{"compound": "Mo₂Nb₂O₁₁", "space_group": "R-3m, rhombohedral", "system": "freestanding sheet, 1 layer", "method": "GGA-PBEsol", "remark": "doubtful", "hole eff. mass (directional harmonic avg.) [mₑ]": 1.490}
{"compound": "Rb4Te3Se", "space_group": "Pm", "system": "+1.5% biaxial strain in the (001) plane", "method": "r²SCAN", "hole eff. mass (directional harmonic avg.) [mₑ]": 0.697, "strain energy [meV atom⁻¹]": 1.294, "average of the two in-plane principal stresses (tension taken as positive) [GPa]": 0.356}
{"compound": "HfSnPtSe6", "space_group": "R3", "method": "rVV10", "remark": "doubtful: the gap is so narrow that the bands may be inverted", "hole eff. mass (directional harmonic avg.) [mₑ]": 0.337}
{"compound": "AlSSeTl", "space_group": "Pm, monoclinic", "method": "r2SCAN+D3(BJ)", "hole eff. mass (directional harmonic avg.) [mₑ]": 0.295}
{"compound": "CdPSSe₂", "space_group": "C2/m, monoclinic", "system": "freestanding sheet, 2 layers", "method": "r2SCAN+D3(BJ)", "hole eff. mass (directional harmonic avg.) [mₑ]": 0.559}
{"compound": "Li₃S₃Sb", "space_group": "R-3, rhombohedral", "system": "-2% biaxial strain in the (0001) plane", "method": "GGA-PBEsol", "hole eff. mass (directional harmonic avg.) [mₑ]": 0.928, "strain energy [meV atom⁻¹]": 3.762, "average of the two in-plane principal stresses (tension taken as positive) [GPa]": -1.471}
{"compound": "GaKPbS₄", "space_group": "I-4, tetragonal", "method": "PBEsol+D3(BJ)", "remark": "doubtful", "hole eff. mass (directional harmonic avg.) [mₑ]": 1.978}
{"compound": "LaSnSbO6", "space_group": "P312", "method": "r²SCAN", "remark": "doubtful", "hole eff. mass (directional harmonic avg.) [mₑ]": 2.957}
{"compound": "In7AlP8", "space_group": "Amm2", "method": "r2SCAN+D3(BJ)", "hole eff. mass (directional harmonic avg.) [mₑ]": 0.211}
{"compound": "InAl2Ga2BP6", "space_group": "Cm", "method": "GGA-PBEsol", "hole eff. mass (directional harmonic avg.) [mₑ]": 0.263, "mixing energy relative to InGa₄BP₆ and InAl₄BP₆ in the Cm structure [meV atom⁻¹]": 0.821}
{"compound": "ordered AlAs₀.₈P₀.₂", "space_group": "I-4, tetragonal", "method": "MGGAC", "hole eff. mass (directional harmonic avg.) [mₑ]": 0.351}
{"compound": "Br₂FrK", "space_group": "R-3m, rhombohedral", "method": "r2SCAN+D3(BJ)", "hole eff. mass (directional harmonic avg.) [mₑ]": 1.357}
{"compound": "LaMgNO", "space_group": "Pca2₁, orthorhombic", "method": "OFR2", "hole eff. mass (directional harmonic avg.) [mₑ]": 0.914}
{"compound": "As₂CdMgO₈Sr", "space_group": "R3, rhombohedral", "method": "r²SCAN", "remark": "doubtful", "hole eff. mass (directional harmonic avg.) [mₑ]": 3.891}
{"compound": "AsBiCa₂OSr₂", "space_group": "I4mm, tetragonal", "system": "-1.5% biaxial strain in the (110) plane", "method": "r²SCAN", "remark": "doubtful", "hole eff. mass (directional harmonic avg.) [mₑ]": 0.318}
{"compound": "CdS₄SeZn₄", "space_group": "R3m, rhombohedral", "method": "optB88-vdW+U", "hole eff. mass (directional harmonic avg.) [mₑ]": 0.424}
{"compound": "Cu₂Ga₄P₂S₃Se", "space_group": "C2, monoclinic", "method": "r²SCAN", "hole eff. mass (directional harmonic avg.) [mₑ]": 0.378, "Hill-averaged shear modulus G_H [GPa]": 42.31, "Hill-averaged Young's modulus [GPa]": 108.5, "mixing energy relative to CuGa₂PSe₂ and CuGa₂PS₂ in the I-4m2 structure [meV atom⁻¹]": 0.805, "VRH Poisson's ratio": 0.282, "polycrystalline longitudinal elastic wave velocity v_l [km s⁻¹]": 5.553}
{"compound": "LaPdSb", "space_group": "F-43m, cubic", "method": "TASK", "hole eff. mass (directional harmonic avg.) [mₑ]": 0.160}
{"compound": "AsBeNa", "space_group": "P-6m2, hexagonal", "method": "GGA-PBEsol", "hole eff. mass (directional harmonic avg.) [mₑ]": 0.516, "Hill-averaged shear modulus G_H [GPa]": 29.22, "Hill-averaged Young's modulus [GPa]": 72.46, "C11 [GPa]": 157.9, "C12 [GPa]": 37.02}
{"compound": "SSn", "space_group": "P2₁/m, monoclinic", "system": "+2% biaxial strain in the (001) plane", "method": "rSCAN", "hole eff. mass (directional harmonic avg.) [mₑ]": 0.202, "experimental value": "unstrained SSn (orthorhombic, Pnma): hole mass 0.95 m_e (density-of-states)"}
{"compound": "SSe₂", "space_group": "P2₁, monoclinic", "system": "at 2 GPa", "method": "DFT-LDA", "hole eff. mass (directional harmonic avg.) [mₑ]": 0.732}
{"compound": "Ba2Sb2Se5", "space_group": "P21/c", "method": "r2SCAN+D3(BJ)", "hole eff. mass (directional harmonic avg.) [mₑ]": 0.635}
{"compound": "BaLi₂Na₂P₂", "space_group": "R-3m, rhombohedral", "method": "GGA-PBEsol", "hole eff. mass (directional harmonic avg.) [mₑ]": 0.440, "Hill-averaged shear modulus G_H [GPa]": 27.06, "Hill-averaged Young's modulus [GPa]": 64.89, "C11 [GPa]": 79.71, "C12 [GPa]": 17.94}
{"compound": "Ag₂BiGaS₄", "space_group": "I-42m, tetragonal", "method": "GGA-PBEsol", "hole eff. mass (directional harmonic avg.) [mₑ]": 0.633}
{"compound": "BrClILi₃", "space_group": "Cc, monoclinic", "method": "GGA-PBEsol", "remark": "doubtful", "hole eff. mass (directional harmonic avg.) [mₑ]": 1.704}
{"compound": "chalcopyrite CuGaTe₂", "method": "r²SCAN", "hole eff. mass (directional harmonic avg.) [mₑ]": 0.170, "experimental value": "CuGaTe2 (I-42d): hole mass 0.65 m_e (powder, doped, 300 K, density-of-states mass from measured Seebeck and Hall data)"}
{"compound": "C₉H₉NO₂", "space_group": "P-1, triclinic", "method": "r2SCAN+D3(BJ)", "remark": "doubtful", "hole eff. mass (directional harmonic avg.) [mₑ]": 9.002}
{"compound": "ScPb2TaO6", "space_group": "I4/m", "method": "GGA-PBEsol", "hole eff. mass (directional harmonic avg.) [mₑ]": 0.728, "relative energy E_rel (reference: Fm-3m structure) [meV atom⁻¹]": -17.20}
{"compound": "C₂H₉N₄O₄P", "space_group": "Cc, monoclinic", "system": "at 2 GPa", "method": "r2SCAN+D4", "remark": "doubtful", "hole eff. mass (directional harmonic avg.) [mₑ]": 4.353}
{"compound": "N", "space_group": "Immm", "system": "at 4.5 GPa", "method": "HSE06+D3", "remark": "doubtful", "hole eff. mass (directional harmonic avg.) [mₑ]": 3.319}
{"compound": "Ca2AlAsO6", "space_group": "Fm-3m", "method": "GGA-PBEsol", "remark": "doubtful", "hole eff. mass (directional harmonic avg.) [mₑ]": 0.917}
{"compound": "Al₄As₄InP", "space_group": "R3m, rhombohedral", "method": "AM05", "hole eff. mass (directional harmonic avg.) [mₑ]": 0.246}